First-principles data

When B2 AuZn (Pm$\bar{3}$m) is calculated with DFT-PBEsol, the elastic constant C44 is 57.35 GPa, the Drude plasma energy (mean over directions) is 9.480 eV, the resistivity times mean free path, ρλ (mean over directions) is 8.157 10⁻¹⁶ Ω m² and the Poisson's ratio (Hill average) is 0.419. Experimentally, it has a C44 of 66.6 GPa (single crystal, 0 K, resonant ultrasound spectroscopy).
We ran PET-OMAD-S (machine-learned potential) on TiAlN (I$\bar{4}$m2) and found that its elastic constant C44 is 84.52 GPa, its Poisson's ratio (Hill average) is 0.335, its longitudinal speed of sound in a polycrystal is 7.760 km/s, its transverse speed of sound in a polycrystal is 3.869 km/s and its elastic Debye temperature is 570.6 K.
When Al$_{3}$P$_{2}$As (P3m1) is calculated with PET-OMAD-S (machine-learned potential), the elastic constant C44 is 35.55 GPa, the Poisson's ratio (Hill average) is 0.279, the Vickers hardness (empirical estimate) is 6.094 GPa, the longitudinal speed of sound in a polycrystal is 6.810 km/s, the transverse speed of sound in a polycrystal is 3.771 km/s and the elastic Debye temperature is 451.6 K.
When Ga$_{2}$AsBi (P$\bar{4}$m2) (same cell size and shape as Ga$_{2}$AsSb) is calculated with PET-OMat-S (machine-learned potential), the elastic constant C44 is 36.34 GPa, the Poisson's ratio (Hill average) is 0.292, the longitudinal speed of sound in a polycrystal is 3.845 km/s, the transverse speed of sound in a polycrystal is 2.085 km/s and the elastic Debye temperature is 231.2 K.
When LaScO$_{3}$ (P$\bar{6}$m2) is calculated with PET-OMAD-S (machine-learned potential), the elastic constant C44 is 27.41 GPa, the Poisson's ratio (Hill average) is 0.364, the longitudinal speed of sound in a polycrystal is 6.500 km/s, the transverse speed of sound in a polycrystal is 3.010 km/s and the elastic Debye temperature is 380.7 K.
When rock-salt ZrC (Fm-3m) is calculated with DFT-PBEsol, the elastic constant C44 is 156.4 GPa, the Poisson's ratio (Hill average) is 0.208, the longitudinal speed of sound in a polycrystal is 8.319 km/s, the transverse speed of sound in a polycrystal is 5.051 km/s and the elastic Debye temperature is 711.4 K. As measured, it has a C44 of 159.3 GPa (cubic, single crystal, 298 K), a Poisson's ratio of 0.196 (cubic, polycrystal, 293 K), a longitudinal speed of sound of 8.24 km/s (298 K) and a Debye temperature of 690 K (NaCl type, from elastic constants).
When rock-salt TaC (at p = 8 GPa) is calculated with DFT-PBEsol, the elastic constant C44 is 187.9 GPa, the Poisson's ratio (Hill average) is 0.237, the longitudinal speed of sound in a polycrystal is 6.852 km/s, the transverse speed of sound in a polycrystal is 4.021 km/s and the elastic Debye temperature is 602.4 K. Measurements on TaC (B1, Fm-3m) at ambient pressure find a C44 of 153 GPa (single crystal, ultrasonics). Measurements on TaC (face centered cubic, Fm-3m) at ambient pressure find a Poisson's ratio of 0.24. Measurements on TaC (rock salt, Fm-3m) at ambient pressure find a Debye temperature of 590 K (powder, calorimetric, specific heat).
We ran PET-OMAD-S (machine-learned potential) on InGa2As3 (I-4m2) and found that its elastic constant C44 is 40.00 GPa, its Poisson's ratio (Hill average) is 0.282, its Vickers hardness (empirical estimate) is 4.582 GPa, its longitudinal speed of sound in a polycrystal is 4.301 km/s, its transverse speed of sound in a polycrystal is 2.368 km/s and its elastic Debye temperature is 270.5 K.
When Heusler AuAgZn$_{2}$ is calculated with vdW-DF-cx, the elastic constant C44 is 91.21 GPa and the Poisson's ratio (Hill average) is 0.377.
We ran PET-OMat-S (machine-learned potential) on TaV$_{2}$N$_{3}$ (P$\bar{6}$m2) and found that its elastic constant C44 is 201.2 GPa.
We ran DFT-r2SCAN on LaZn (Pm$\bar{3}$m) and found that its elastic constant C44 is 35.67 GPa, its Poisson's ratio (Hill average) is 0.272, its longitudinal speed of sound in a polycrystal is 3.636 km/s, its transverse speed of sound in a polycrystal is 2.034 km/s and its elastic Debye temperature is 226.2 K.
When WTaNb2C4 (P4/mmm) is calculated with MACE-MPA-0 (machine-learned potential), the elastic constant C44 is 142.4 GPa, the Poisson's ratio (Hill average) is 0.294, the longitudinal speed of sound in a polycrystal is 7.354 km/s, the transverse speed of sound in a polycrystal is 3.975 km/s and the elastic Debye temperature is 591.8 K.
We ran MACE-MPA-0 (machine-learned potential) on GaB2N2P (I-4m2) and found that its elastic constant C44 is 122.4 GPa, its Poisson's ratio (Hill average) is 0.271, its Vickers hardness (empirical estimate) is 13.70 GPa, its longitudinal speed of sound in a polycrystal is 8.161 km/s, its transverse speed of sound in a polycrystal is 4.571 km/s and its elastic Debye temperature is 713.2 K.
We ran DFT-PBEsol on ordered Si$_{0.5}$Sn$_{0.5}$ (P$\bar{6}$m2) ((0001) in-plane biaxial strain of +2.25%) and found that its elastic constant C44 is 27.51 GPa, its energy relative to the unstrained cell is 11.10 meV/atom, its mean in-plane stress, positive in tension is 2.951 GPa, its Poisson's ratio (Hill average) is 0.227, its longitudinal speed of sound in a polycrystal is 4.723 km/s and its transverse speed of sound in a polycrystal is 2.808 km/s.
When alpha-Zr (P63/mmc) (at 3 GPa) is calculated with PET-OMAD-S (machine-learned potential), the elastic constant C44 is 25.03 GPa, the Poisson's ratio (Hill average) is 0.369, the longitudinal speed of sound in a polycrystal is 4.392 km/s, the transverse speed of sound in a polycrystal is 2.001 km/s and the elastic Debye temperature is 240.6 K. Experiment gives Zr (P63/mmc) at ambient pressure a transverse speed of sound of 2.3 km/s and a Debye temperature of 290 K (calorimetric, limit T to 0 K). Experiment gives Zr (hexagonal, P63/mmc) at ambient pressure a C44 of 32 GPa (single crystal, 293 K) and a longitudinal speed of sound of 4650 m/s (298 K). Experiment gives Zr (α (hcp), P63/mmc) at ambient pressure a Poisson's ratio of 0.35 (298 K).
When breithauptite (NiSb) (P6$_{3}$/mmc) is calculated with MACE-MPA-0 (machine-learned potential), the elastic constant C44 is 65.29 GPa, the Poisson's ratio (Hill average) is 0.276, the longitudinal speed of sound in a polycrystal is 4.680 km/s, the transverse speed of sound in a polycrystal is 2.605 km/s and the elastic Debye temperature is 331.1 K.